* Y4RhPd3 in Pmm2: r2SCAN elastic constant (C11) 111 GPa, elastic constant (C12) 82.4 GPa, elastic constant (C13) 57.9 GPa, elastic constant (C22) 121 GPa, elastic constant (C23) 91.2 GPa, elastic constant (C33) 139 GPa
* NiGeSe in #198: r2SCAN bulk modulus 112 GPa
* CuCd2AlSe4 in I-42m: r2SCAN density 5.236 g/cm³, mean distance to the nearest neighbour 2.475 Å, lattice constant a 5.830 Å, lattice constant c 11.78 Å, mean distance from the Cd site to its 4 nearest neighbours 2.642 Å
* Hf3Rh2In3 in P-62m: r2SCAN net magnetic moment 0.00 μB/atom
* B-terminated CuAl2-type Ta2B(001)/La(001) interface: r2SCAN+rVV10 work of separation 2.70 J/m², work of adhesion (at most twice the metal's surface energy) 1.68 J/m², contact angle 0 degrees, spacing 2.06 Å
* D019 Ti3Al(0001) grown on trigonal CaI2(0001): r2SCAN+rVV10 (remark: this method failed a lab check: work of separation) work of separation 0.63 J/m²
* BiCuP2Se6 in #148: r2SCAN+rVV10 energy above hull 6 meV/atom, cohesive energy 3.22 eV/atom, density 5.33 g/cm³, formation energy with spin-orbit coupling -0.195 eV/atom
* BaTi4O9 (barium tetratitanate) in #59, (001) face: band alignment in G0W0 (on r2SCAN's bands) surface ionisation energy by G0W0 at the most stable face 8.43 eV, surface electron affinity by G0W0 at the most stable face 3.74 eV
* La6PdGe2 in #189: r2SCAN resistivity times mean free path along worst axis 35.7 ×10⁻¹⁶ Ω m², spin polarisation of current 54 %
* TiTaO4 in #109: r2SCAN+U field gradient Vzz (Ti) 3.33 ×10²¹ V/m², field gradient's asymmetry (Ti) 0.06, quadrupole coupling size (Ti) 19.9 MHz, highest NQR line (Ti) 4.26 MHz, field gradient Vzz (Ta) -10.6 ×10²¹ V/m², field gradient's asymmetry (Ta) 0.38
* Mg2ZnO3 in #164: r2SCAN percent change of axes for 1 percent of volume (a) 0.34, percent change of axes for 1 percent of volume (c) 0.33
* Mg3RuPd2Ga3 in #189: r2SCAN electrons per atom (filled shells, Ru 4d) 7.6, band centre from the Fermi level (filled shells, Ru 4d) -2.12 eV, electrons per atom (filled shells, Pd 4d) 9.5, band centre from the Fermi level (filled shells, Pd 4d) -3.31 eV, electrons per atom (filled shells, Ga 4s) 1.3, band centre from the Fermi level (filled shells, Ga 4s) -6.53 eV
* ZnGa2S4 (zinc thiogallate) in #111, temperature: 300 K: r2SCAN cubic forces at classical thermal displacements percent of harmonic 17, four phonon percent of heat carrying phonons scattering 7, tunnelling percent of conductivity 0.00
* M-terbium tantalate, tantalum-site titanium, growth conditions giving the lowest defect formation energy: r2SCAN with HSE06 band edges (remark: further charges may be stable) formation energy with Fermi level in mid gap -0.19 eV
* HfTaN2 in #164, hafnium-site zirconium, 1/9 substitution: PBEsol density of states within about 0.4 eV of the Fermi level 0.411 states/eV per atom
* L21 ScCu2Al: Meep, on r2SCAN wire-grid extinction ratio at 365 nm 29.9 dB, wire-grid transmittance at 365 nm 65 %
* CO2 (carbon dioxide) in #136: LDA volume 12.3 Å³/atom; vs experiment: CO2 (Pa-3): volume = 14.82 Å³/atom (150 K, diffraction)
* Ge35Te65 glass: r2SCAN+D3 (remark: a learned potential made the glass) formation energy 0.052 eV/atom
* RbLaSe2 in #166, (11-20) face, thickness t = 8.8 Å: PBEsol surface electron affinity 2.15 eV
* AlInSbBi in #25, biaxially strained by -0.8% in the (010) plane: r2SCAN lattice constant a 4.511 Å, lattice constant b 4.602 Å, lattice constant c 6.420 Å, density 5.887 g/cm³, mean distance to the nearest neighbour 2.744 Å, shortest distance from Al to its first shell of neighbours 2.694 Å
* AgScO2 in P63/mmc: r2SCAN bulk modulus 137 GPa
* ZrP2O6F2 in #164: r2SCAN+rVV10 isochoric specific heat at 298 K 0.630 J/(g K)
* CsTiSe2 in #15: PBEsol net magnetic moment 0.25 μB/atom
* TaW in #12: r2SCAN resistivity times mean free path along worst axis 10.2 ×10⁻¹⁶ Ω m²
* α-zinc orthovanadate, temperature: 300: r2SCAN lattice thermal conductivity along c at 300 K by the Boltzmann equation in r2SCAN 4.01 W/(m K)
* NiRuIn2 in P4/mmm: r2SCAN (remark: metallic, and in good metals electrons carry most of the heat) bulk over shear modulus 2.51, longitudinal sound speed 4.90 km/s, transverse sound speed 2.50 km/s, mean sound speed 2.80 km/s, Debye temperature 332 K, minimum lattice thermal conductivity 0.87 W/(m K)
* UFe2Si2 in I4/mmm: r2SCAN nearest neighbours (Si–Si) 2.35 Å, nearest neighbours (Fe–Si) 2.38 Å, nearest neighbours (U–Si) 3.04 Å
* Cs2PdAs2 in Cmcm, (010) surface: r2SCAN+rVV10 surface energy 0.27 J/m2
* NiAl8 in #139: r2SCAN states at the Fermi level per eV per atom of its element (Ni 3d) 0.48, states at the Fermi level per eV per atom of its element (Al 3p) 0.26
* ScNi3B2 in #191: PET-OMat-S (machine-learned potential) elastic constant C44 119.5 GPa, Poisson's ratio (Hill average) 0.275, longitudinal speed of sound in a polycrystal 7.376 km/s, transverse speed of sound in a polycrystal 4.110 km/s, elastic Debye temperature 623.2 K
* K2CuMn2(SH)S3 in Pmc21: HSE06 calculated least direct gap 3.24 eV
* YScO2 in #166, scandium-site bismuth, 1/7 substitution: vdW-DF-cx (remark: doubtful: it includes the strain energy of another functional's geometry) substitution energy 1.23 eV